Pr's electron affinity is 11 kJ/mol. The electron affinity of As is 78 kJ/mol. W has an electron affinity of 79 kJ/mol. For La, the electron affinity is 54 kJ/mol. What is the electron affinity of Se? It is 195 kJ/mol. For Zr, the electron affinity is 42 kJ/mol.